Calculated properties

* Cu2O4Se in P2_1/c, #14: HSE06 calculated E_gap 3.46 eV [experiment: Cu2O4Se (P213): optical gap 2.5 eV (roughly, the onset of charge-transfer excitations, at 15 K, by spectroscopic ellipsometry, on a single crystal)]
* Al2Fe2NaH12 in P-4m2, #115: r²SCAN largest atomic magnetic moment 1.22 μB, spontaneous magnetization 0.23 T, magnitude of the spin polarisation P at the Fermi energy 100 %